DFT results

Calculations on R3̄m KErTe₂(112̄0) on a P6₃/mmc MoTe₂(0001) substrate with r2SCAN+rVV10 yield an ideal work of separation of 0.272 J m-2, a minimum distance across the interface d_min of 3.46 Å and an interface dipole of -0.144 eV.
Calculations on LaAg₃(CN)₆·3H₂O [P6₃/mcm] with r2SCAN+rVV10 yield an rms vibrational amplitude of silver along a single axis at T = 298 K of 0.166 Å, an rms vibrational amplitude of lanthanum along a single axis at T = 298 K of 0.101 Å, an rms vibrational amplitude of carbon along a single axis at T = 298 K of 0.150 Å, an rms vibrational amplitude of oxygen along a single axis at T = 298 K of 0.211 Å, an rms vibrational amplitude of nitrogen along a single axis at T = 298 K of 0.160 Å and an rms vibrational amplitude of hydrogen along a single axis at T = 298 K of 0.235 Å.
With r2SCAN, we obtain for ScTaRu [Cmcm] an imaginary part of the dielectric constant due to interband transitions at 0.5 eV of 34, an imaginary part of the dielectric constant due to interband transitions at 0.75 eV of 31, an imaginary part of the dielectric constant due to interband transitions at 1 eV of 24, an imaginary part of the dielectric constant due to interband transitions at 1.25 eV of 25, an imaginary part of the dielectric constant due to interband transitions at 1.5 eV of 26 and an imaginary part of the dielectric constant due to interband transitions at 2 eV of 32.
Calculations on a F dopant on an O site in K₂Ca₆Si₄O₁₅ [P2/c] (4g (0.29, 0.49, 0.99), in the defect's most favourable growth limit) with r2SCAN with HSE06 band edges yield a defect formation energy at the valence band maximum (q = +1) of -2.87 eV, a defect formation energy at the valence band maximum (q = 0) of 2.86 eV and a defect formation energy at the valence band maximum (q = -1) of 8.12 eV.
With MACE-MPA-0 (machine-learned potential), we obtain for GaSnSb [P-3m1] (+1.5% uniaxial strain along [1-100]) a lowest ω_opt(Γ) (< 0 if imaginary) of 15.00 cm^-1.
Calculations on LaCoRuO₆ [P312] with r2SCAN yield a mean Co spin moment together with the spin it induces in its surroundings of 0.28 μB and a mean Ru spin moment together with the spin it induces in its surroundings of 2.27 μB.
Calculations on InAl₄AsSb₄ [I4̄] (pressurized to 1 GPa) with HSE06 yield a computed minimum vertical band gap of 2.030 eV, a G_VRH of 32.71 GPa, a Young's modulus (Voigt–Reuss–Hill average) of 83.33 GPa, a C11 of 98.48 GPa, a C12 of 39.48 GPa and a C13 of 46.26 GPa.
Calculations on shandite-type Ni₃Sn₂S₂ [R3̄m] with r2SCAN yield a resistivity at 300 K with current parallel to a of 29 μΩ·cm and an electrical resistivity along the c axis at 300 K of 71 μΩ·cm. As measured, it has a resistivity of 40 μΩ cm (polycrystal, 98% dense, 300 K, Linseis LSR3-800).
Calculations on LiScSe₂ [P3̄m1] with HSE06 (remark: doubtful: it includes the strain energy of another functional's geometry) yield an enthalpy of formation of -1.81 eV atom⁻¹.
With r2SCAN, we obtain for Cs₂TiGeO₅ [R3] an electron self-trapping energy of 0.94 eV, a self-trapped electron level depth of 2.18 eV and a self-trapping energy EST of an electron polaron on a metal or metalloid atom of 0.94 eV.
Calculations on Th₂NBr₃ [C2/m] with r2SCAN+rVV10 yield an electron density-of-states effective mass of 5.9 m0, a NC (300 K) of 3.6e+20 cm^-3, a ΔE to next CB (same spin) of 0.15 eV, a hole effective mass of 11 m0, a hole density-of-states effective mass of 9.5 m0 and an effective valence band density of states (300 K) of 7.3e+20 cm^-3.
Calculations on BaSrCo4P8 [P4/mmm] (+3% biaxial strain in the (001) plane) with optB86b-vdW yield an electronic density of states near the Fermi level (within about 0.4 eV) of 0.563 states/eV per atom and a mean biaxial stress (tension positive) of 5.593 GPa.